Calculated properties

With DFT-r2SCAN, we obtain for BaPd (P63/mmc) a compression modulus of 41 GPa. Calculations on FeNi9Ge2 (P4/mmm) with DFT-r2SCAN yield a modulus of elasticity in shear of 101 GPa, an elastic modulus of 261 GPa, a Poisson's coefficient ν of 0.29, a calculated density of 9.18 g/cm3, a bulk modulus under hydrostatic loading of 212 GPa and a universal elastic anisotropy (AU) of 0.38. Calculations on GaNb3O9 (Pmc21) with DFT-r2SCAN yield an electron effective mass along the b axis of 0.62 m₀, an effective mass of electrons along the crystallographic a axis of 2.9 m₀ and an effective electron mass in the c direction of 15 m₀. With DFT-r2SCAN, we obtain for La2Ir2Cu (C2/c) a n(La 5d) per atom summed over filled states of 2.2, a centre of gravity of the occupied La 5d states with respect to the Fermi energy of -2.76 eV, a n(La 4f) per atom summed over filled states of 0.2, a centre of gravity of the occupied La 4f states with respect to the Fermi energy of -2.13 eV, a n(Ir 5d) per atom summed over filled states of 8.0 and a centre of gravity of the occupied Ir 5d states with respect to the Fermi energy of -2.58 eV. With r2SCAN+U and HSE06, we obtain for MgCrF5 (C2/c) a highest infrared-active longitudinal optical mode frequency of 760 1/cm. Calculations on Ba2La3Cu2CmO10 (Amm2) with DFT-r2SCAN yield a theoretical direct band gap of 2.02 eV. Calculations on La8InAl7O24 (Pm-3m) with DFT-r2SCAN yield an atomic volume of 11.2 Å^3/atom. With r2SCAN+rVV10, we obtain for Ge2TeSe (R3m) a modulus of elasticity in shear of 15.5 GPa, an elastic modulus of 39.9 GPa, a Poisson's coefficient ν of 0.28, a calculated density of 5.44 g/cm3, a bulk modulus under hydrostatic loading of 26.3 GPa and a universal elastic anisotropy (AU) of 1.4. Experimentally, Ge2TeSe (alloy, R3m) has a bulk modulus of 43 GPa (synchrotron powder XRD in a diamond anvil cell).